{"compound": "Ag2MgF4", "space_group": "Cmmm", "method": "HSE", "mean atomic volume [Å3/atom]": 16.4}
{"compound": "LaRhP", "space_group": "No. 109", "system": "temperature: 1200", "method": "PET-MAD", "average linear CTE (300–1200 K, MD with a universal MLIP) [×10⁻⁶ K⁻¹]": 10.7, "axial CTE anisotropy α_max − α_min (300–1200 K, universal MLIP MD) [×10⁻⁶ K⁻¹]": 1.0}
{"compound": "BaAu4", "space_group": "No. 63", "method": "GGA-PBE", "ΔEf [eV/atom]": -0.48}
{"compound": "Rb2ScInCl6", "space_group": "No. 225", "method": "r²SCAN+rVV10", "magnetic moment per atom [μ_B/atom]": 0.00}
{"compound": "Li3Pd2Ag", "space_group": "P-3m1", "method": "r²SCAN", "computed band gap Eg [eV]": 0.00}
{"compound": "RuC2", "space_group": "No. 59", "method": "vdW-DF", "remark": "doubtful: it relaxed to a cell whose proportions differ from the given one's by over 8%", "mean atomic volume [Å3/atom]": 10.3}
{"compound": "BaP2", "space_group": "No. 14", "method": "r²SCAN+rVV10", "density ρ [g/cc]": 4.14, "signed distance to the hull of all other phases (positive above) [meV per atom]": -5, "cohesive energy per atom [eV/atom]": 4.12}
{"compound": "Au2IBr", "space_group": "I41md", "method": "r²SCAN+rVV10", "density ρ [g/cc]": 8.14, "cohesive energy per atom [eV/atom]": 2.67}
{"compound": "KV2O4", "space_group": "Pmmn", "method": "r²SCAN", "remark": "the magnetic order is undecided", "magnetic moment per atom [μ_B/atom]": 0.43}
{"compound": "CaSiH", "space_group": "No. 166", "method": "r²SCAN with the coupling to phonons", "γ (r2SCAN) [mJ/(mol K²)]": 1.45}
{"compound": "In2GaN3", "space_group": "No. 164", "method": "MACE-MPA-0 (machine-learned potential)", "ΔEf [eV/atom]": 0.19}
{"compound": "CdCl2", "space_group": "No. 166", "system": "uniaxially strained by +1.6% along [11-20]", "method": "PBE+D3(BJ)", "mean atomic volume [Å3/atom]": 25.1, "measured": "unstrained CdCl2 (R-3m): volume 24.94 Å³/atom (diffraction)"}
{"compound": "Cs2(BF4)Cl", "space_group": "I4/mcm", "method": "GGA-PBEsol", "ΔEf [eV/atom]": -2.74}
{"compound": "Rb5TaCu2P4", "space_group": "No. 14", "method": "r²SCAN", "computed band gap Eg [eV]": 1.03}
{"compound": "ordered Ba0.5Ca0.5TiN2", "space_group": "No. 129", "method": "r²SCAN", "density ρ [g/cc]": 4.63, "signed distance to the hull of all other phases (positive above) [meV per atom]": 18, "cohesive energy per atom [eV/atom]": 5.65}
{"compound": "MgGeF6", "space_group": "No. 148", "method": "r²SCAN", "ΔEf [eV/atom]": -3.14}
{"compound": "TlNbSeBr4", "space_group": "No. 5", "method": "r²SCAN", "magnetic moment per atom [μ_B/atom]": 0.00}
{"compound": "SrYPd4Ga2", "space_group": "No. 187", "method": "GGA-PBEsol", "density ρ [g/cc]": 7.88, "DOS at the Fermi level [per eV per atom]": 0.48}
{"compound": "NaCdP", "space_group": "No. 62", "method": "HSE", "computed band gap Eg [eV]": 0.86}
{"compound": "KFeCoAs2", "space_group": "I-4m2", "system": "double counting: fixed, kelvin: 600", "method": "PBEsol+DMFT at 600 K with a fixed double counting, paramagnetic", "DMFT gap in the paramagnetic phase [eV]": 0.0, "effective mass enhancement from dynamical mean-field theory": 1.6, "electronic specific heat coefficient γ per formula unit from dynamical mean-field theory [mJ/(mol K²)]": 10.1, "largest PM-state long-lived site magnetic moment along one axis calculated with DMFT [μ_B]": 0.7, "max. local √⟨m_z²⟩ (DMFT) [μ_B]": 1.97}
{"compound": "AgCuB2S4", "space_group": "R3", "method": "HSEsol", "ΔEf [eV/atom]": -0.35}
{"compound": "B2 MgAg", "system": "(001) biaxial strain, ε = +4.5%", "method": "PET-MAD-S 1.6 (machine-learned potential)", "remark": "without LO-TO splitting", "highest optical phonon frequency at Γ [cm^-1]": 192}
{"compound": "ZrO2", "space_group": "P42/nmc", "system": "+1% biaxial strain in the (001) plane", "method": "rVV10", "ΔE vs. the undeformed cell [meV per atom]": 3.679, "⟨σ∥⟩ (tension positive) [GPa]": 5.103}
{"compound": "Li4Mo3O8", "space_group": "R3m", "method": "r²SCAN", "density ρ [g/cc]": 5.26, "signed distance to the hull of all other phases (positive above) [meV per atom]": -14, "cohesive energy per atom [eV/atom]": 5.28}
{"compound": "Cs2NiFeO4", "space_group": "No. 8", "system": "double counting: following, kelvin: 600", "method": "PBEsol+DMFT at 600 K, paramagnetic", "DMFT gap in the paramagnetic phase [eV]": 3.2, "largest PM-state long-lived site magnetic moment along one axis calculated with DMFT [μ_B]": 4.5, "max. local √⟨m_z²⟩ (DMFT) [μ_B]": 4.55}
{"compound": "Li6Mg3Si2", "space_group": "Pmm2", "method": "HSE", "ΔEf [eV/atom]": -0.16}
{"compound": "delta-Al3Ni2", "method": "GGA-PBEsol", "phonon contribution to the basal-plane electrical resistivity at 300 K [μΩ cm]": 4.647, "300 K lattice-scattering resistivity along c [μΩ cm]": 6.578, "e-ph coupling constant": 0.136, "mean free path of electrons at 300 K [nm]": 28.65}
{"compound": "Cs", "space_group": "Fm-3m", "method": "r²SCAN", "density ρ [g/cc]": 1.77, "signed distance to the hull of all other phases (positive above) [meV per atom]": 2, "cohesive energy per atom [eV/atom]": 0.68, "measured": "Cs (Im-3m): cohesive energy 78 kJ/mol; Cs (bcc, Im-3m): density 1.873 g/cm³ (293 K)"}
{"compound": "Be4OF6", "space_group": "No. 5", "method": "r²SCAN", "density ρ [g/cc]": 2.61, "signed distance to the hull of all other phases (positive above) [meV per atom]": 32, "cohesive energy per atom [eV/atom]": 5.49}
{"compound": "Hf2OSe3", "space_group": "No. 164", "method": "r²SCAN+rVV10", "density ρ [g/cc]": 7.84, "signed distance to the hull of all other phases (positive above) [meV per atom]": 46, "cohesive energy per atom [eV/atom]": 6.13}
{"compound": "RhAsTe", "space_group": "No. 198", "method": "r²SCAN", "density ρ [g/cc]": 8.50, "measured": "RhAsTe (pyrite type, Pa-3): density 8.66 g/cm³ (298 K, X-ray density)"}
{"compound": "Al2NP", "space_group": "No. 156", "system": "(10-10) biaxial strain, ε = -1.5%", "method": "optB86b-vdW", "computed band gap Eg [eV]": 0.00}